Task: estimate the r²SCAN result for CaAg2F8 in No. 97 (evaluated at temperature T = 300 K).
Answer: frequency below which heat is carried (50%) 38 cm-1 and frequency below which heat is carried (90%) 145 cm-1

Task: estimate the r2SCAN+rVV10 result for Tl2ZrSeS2 in No. 11.
Answer: electrons per atom (filled shells, S 3p) 4.7 and band centre from the valence band top (filled shells, S 3p) -3.08 eV

Q: What does r2SCAN with HSE06 band edges give for C_Si in NaSi (sodium monosilicide) in No. 15 (Wyckoff site 8f, x = 0.06, y = 0.2, z = 0.69, optimal growth conditions for forming this defect)?
A: The formation energy with Fermi level in mid gap is 2.20 eV.

Q: What does HSE give for Ag2CuSbS4 in I-42m?
A: The calculated band gap is 1.0 eV.

Task: estimate the r²SCAN result for Nb2Tc in No. 139.
Answer: net magnetic moment 0.0 μB per atom

Task: estimate the GW (G0W0@r2SCAN) result for Ta2O5 in C2/m.
Answer: calculated least direct gap 4.90 eV, quasiparticle weight at valence top 0.75, quasiparticle weight at conduction bottom 0.81, calculated band gap with spin-orbit coupling 4.18 eV and calculated least direct gap with spin-orbit coupling 4.85 eV
As measured, Ta2O5 (Amm2) has a band gap of 4.0 eV (powder, diffuse reflectance). As measured, Ta2O5 (phase not stated) has a band gap of 3.9 eV.

Q: What does HSE06 + SOC give for negative charge carriers (e⁻) in BeSnN2 in No. 33?
A: The Seebeck coefficient at 600 K (doping 1e+18 per cm³) is -409 μV/K, the Seebeck coefficient at 600 K (doping 1e+19 per cm³) is -219 μV/K and the Seebeck coefficient at 600 K (doping 1e+20 per cm³) is -75 μV/K.

Task: estimate the vdW-DF3-opt2 result for TbScO3 in Pnma.
Answer: volume 12 Å³ per atom
Experimentally, it has a volume of 12.39 Å³/atom (diffraction).